{"formula": "LiCaPb (P-6m2, Z = 3, 293 K, diffraction)", "source": "measured", "volume of the unit cell [Å³]": 231.6}
{"formula": "TbCuAs2 (ZrCuSi2 type, P4/nmm, Z = 2, 11 K, high-resolution neutron powder diffraction)", "source": "measured", "volume of the unit cell [Å³]": 148.7}
{"formula": "YbIn (Pm-3m, Z = 1)", "source": "measured", "volume of the unit cell [Å³]": 55.2}
{"formula": "Mn2CoAl (inverse Heusler, F-43m, Z = 4, arc-melted)", "source": "measured", "volume of the unit cell [Å³]": 199.1}
{"formula": "CoGa (CsCl type, Pm-3m, 2 atoms per cell)", "source": "measured", "volume of the unit cell [Å³]": 23.94}
{"formula": "LiAlS3Cl4O6 (Pnma, Z = 4, diffraction)", "source": "measured", "volume of the unit cell [Å³]": 1285}
{"formula": "LaS2 (Cu2Sb type, P4/nmm, 6 atoms per cell)", "source": "measured", "volume of the unit cell [Å³]": 140.6}
{"formula": "Ag2F (CdI2 type (C6), P-3m1, 3 atoms per cell)", "source": "measured", "volume of the unit cell [Å³]": 44.21}
{"formula": "H10C3N2O3 (P21/c, Z = 4, 293 K, diffraction)", "source": "measured", "volume of the unit cell [Å³]": 569.7}
{"formula": "BaPdCl4 (Pbcn, 24 atoms per cell, diffraction)", "source": "measured", "volume of the unit cell [Å³]": 648.4}
{"formula": "LaN (rock-salt, Fm-3m, Z = 4)", "source": "measured", "volume of the unit cell [Å³]": 147.2}
{"formula": "Rh (fcc, Fm-3m, 4 atoms per cell, 293 K, X-ray diffraction)", "source": "measured", "volume of the unit cell [Å³]": 54.69}
{"formula": "SrNiO3 (P63/mmc, 10 atoms per cell, powder X-ray diffraction)", "source": "measured", "volume of the unit cell [Å³]": 120.6}
{"formula": "UGeAu (P63/mmc, 12 atoms per cell, diffraction)", "source": "measured", "volume of the unit cell [Å³]": 253.9}
{"formula": "C4H7O5N3S (Cc, 80 atoms per cell, 120 K, diffraction)", "source": "measured", "volume of the unit cell [Å³]": 767.4}
{"formula": "CaSiH2O4 (Fdd2, 128 atoms per cell, diffraction)", "source": "measured", "volume of the unit cell [Å³]": 1317}
{"formula": "Y3CuSiS7 (P63, 24 atoms per cell, single crystal, single-crystal X-ray diffraction)", "source": "measured", "volume of the unit cell [Å³]": 475.6}
{"formula": "B (α-rhombohedral, R-3m, hexagonal axes, 36 atoms per cell)", "source": "measured", "volume of the unit cell [Å³]": 262.4}
{"formula": "CdSe (wurtzite, P63mc, Z = 2, 298 K)", "source": "measured", "volume of the unit cell [Å³]": 112.2}
{"formula": "NiB2Mo2 (Immm, 10 atoms per cell, diffraction)", "source": "measured", "volume of the unit cell [Å³]": 102.3}
{"formula": "Y(P3Ru)4 (Im-3, Z = 2, powder X-ray diffraction)", "source": "measured", "volume of the unit cell [Å³]": 517.6}
{"formula": "Ag2Te4MoO12 (C2/c, 76 atoms per cell, 293 K, diffraction)", "source": "measured", "volume of the unit cell [Å³]": 1128}
{"formula": "PH11C6N2O4 (Pnma, Z = 4, 296 K, diffraction)", "source": "measured", "volume of the unit cell [Å³]": 916}
{"formula": "SiO2 (C2/c, Z = 16, diffraction)", "source": "measured", "volume of the unit cell [Å³]": 549.5}